{"compound": "Cu3Au-type Pd₃Sn", "method": "r²SCAN", "volume at 300 K [Å³/atom]": 16.24, "density at 300 K [g/cm³]": 11.20, "static bulk modulus [GPa]": 167, "bulk modulus at 0 K [GPa]": 164, "bulk modulus at 300 K [GPa]": 156, "heat capacity at constant pressure at 300 K [J/(mol K)]": 100.8, "measured": "volume = 15.61 Å³/atom (diffraction)"}